| compound | symmetry | system | measured | method | remark | atomic volume [Å^3/atom] |
|---|---|---|---|---|---|---|
| AlAu | P2_1/m, No. 11 | +1% strain applied along the [001] axis | - | DFT-r2SCAN | - | 17.1 |
| Mo2WRuCN | C2 | - | - | SOGGA | - | 11.7 |
| Ni2Ti3Zn3 | P-62m, No. 189 | - | - | DFT-r2SCAN | - | 14.3 |
| LaRh4Si4Sm | Cmmm, No. 65 | under biaxial strain of -1% in the (010) plane | - | CHGNet 0.3.0 (machine-learned potential) | - | 17.2 |
| Sr3Rh2O6 | R-3c | - | - | DFT-r2SCAN | - | 13.4 |
| Rb2GeBr2Cl4 | I4/mmm | - | - | r²SCAN+rVV10 | - | 28.0 |
| CsF6HgY | Imma, No. 74 | - | - | DFT-r2SCAN | - | 21.6 |
| CaAl2O4 | P21/m | - | CaAl2O4 (P21/c): volume = 12.73 Å³/atom (diffraction) | DFT-r2SCAN | - | 10.3 |
| Ga3HfIr2Ru2 | P-4m2, No. 115 | - | - | r²SCAN+rVV10 | - | 14.3 |
| Cd5SSeTe3 | R3m, No. 160 | - | - | SCAN+rVV10 | - | 31.2 |
| Rb4CePa3S12 | Im-3m | - | - | r²SCAN+rVV10 | - | 29.1 |
| AsGa3InN3 | Cm, No. 8 | under biaxial strain of +3% in the (010) plane | - | DFT-r2SCAN | - | 15.3 |
| AlGaNP | R3m, No. 160 | - | - | WC | - | 15.5 |
| Hf2InZn | P4/mmm, No. 123 | - | - | DFT-r2SCAN | - | 19.5 |
| GaCdBi2 | Fm-3m | - | - | DFT-HSE06 | - | 26.6 |
| cadmium silicon arsenide (CdSiAs2) | Cm, No. 8 | - | - | DFT-PBEsol | - | 24.5 |
| AuRh | P4/mmm, No. 123 | - | - | DFT (LDA) | - | 14.9 |
| CoNbTa2Zr2 | C2/m, No. 12 | +2% strain applied along the [001] axis | - | DFT-r2SCAN | - | 18.8 |
| AgPdZn4 | Cmmm, No. 65 | - | - | DFT-r2SCAN | - | 14.4 |
| Pd5Zn | P-62m | - | - | PET-MAD-S 1.6 (machine-learned potential) | - | 14.7 |
| C22H36CdN6O10S4 | P-1, No. 2 | - | - | r²SCAN+rVV10 | - | 9.2 |
| AgC4CuN6 | Amm2, No. 38 | (2,2) superlattice | - | SevenNet-0+D3(BJ) (machine-learned potential) | doubtful: it relaxed to a cell whose proportions differ from the given one's by over 8% | 13.7 |
| Ag2AlBSe4 | I-4 | - | - | DFT-HSE06 | - | 21.9 |
| Ni3Rh5 | Cmmm | - | - | DFT-PBEsol | - | 12.5 |